Task: estimate the GW (G0W0@PBE) result for rock-salt RbBr (space group Fm-3m).
Answer: calculated direct gap Eg,dir 6.947 eV
When it is measured, the optical gap is 6.6 eV (lowest absorption peak).

Q: What does HSE06@PBE give for periclase (MgO) (+0.8% uniaxial strain along [001])?
A: The calculated direct gap Eg,dir is 6.450 eV.
As measured, unstrained MgO (cubic, Fm-3m) has a band gap of 7.5 eV.

Q: What does PBE0@PBE give for CaSe (space group Fm3̄m) (on the lattice of CaS)?
A: The calculated direct gap Eg,dir is 4.546 eV.
In experiments on unstrained CaSe (NaCl type, Fm-3m), the smallest direct gap is 4.9 eV (single crystal, 2 K, direct gap at X point).

Q: What does HSE06@PBE give for KLiTa₂O₆ (space group R3) (at 3 GPa)?
A: The calculated direct gap Eg,dir is 4.818 eV.

Q: What does HSE06@PBE give for zinc-blende CdS (-1.5% biaxial strain in the (111) plane)?
A: The calculated direct gap Eg,dir is 2.015 eV.
Experimentally, unstrained CdS (sphalerite, F-43m) has a band gap of 2.4 eV.

Q: What does hybrid DFT (HSE06) give for SnPbO₃ (space group Amm2) (-1.2% biaxial strain in the (001) plane)?
A: The calculated direct gap Eg,dir is 4.725 eV.
When unstrained SnPbO3 (Fd-3m) is measured, the band gap is 2.8 eV (powder, UV-vis diffuse reflectance).

Q: What does HSE03 give for an ultrathin sheet of AsSbSe₂Te (two layers, turned 180°, Se over Te)?
A: The calculated direct gap Eg,dir is 0.789 eV.

Q: What does vdW-DF-C09 give for AlPO4 (space group I-4) (remark: doubtful: it relaxed to a cell whose proportions differ from the given one's by over 8%)?
A: The calculated direct gap Eg,dir is 5.974 eV.

Q: What does B3LYP give for CsLuTi₂O₆ (space group Amm2) (at 1.5 GPa)?
A: The calculated direct gap Eg,dir is 4.662 eV.

Task: estimate the HSE06@PBE result for AsNbO4 (space group Pmn21).
Answer: calculated direct gap Eg,dir 4.110 eV

Task: estimate the DFT (PBEsol) result for an ultrathin sheet of InSbSeTe₂ (on the lattice of BiSbSeTe2).
Answer: calculated direct gap Eg,dir 0.880 eV

Task: estimate the hybrid DFT (HSE06) result for zinc-blende CdTe (space group F-43m) (+2.25% biaxial strain in the (111) plane, other dimensions held).
Answer: calculated direct gap Eg,dir 1.195 eV
As measured, unstrained CdTe (zincblende, F-43m) has a band gap of 1.49 eV (298 K, direct).

Task: estimate the HSE06@PBE result for wurtzite BN (+1.6% biaxial strain in the (11-20) plane).
Answer: calculated direct gap Eg,dir 9.728 eV
Measurements on BN (hexagonal (layered), P63/mmc) find a smallest direct gap of 6.42 eV (film, 300 K, photocurrent excitation spectroscopy).

Task: estimate the PBE+D3(BJ) result for SnGe (112̄0) (space group P6₃mc) (4.3 Å film, hydrogen-capped).
Answer: calculated direct gap Eg,dir 2.678 eV

Task: estimate the GW (G0W0@PBEsol) result for B2PSb (space group P-4m2) (at 6 GPa).
Answer: calculated direct gap Eg,dir 1.147 eV

Q: What does hybrid DFT (HSE06) give for Zr₃TiO₈ (space group I4̄2m)?
A: The calculated direct gap Eg,dir is 5.106 eV.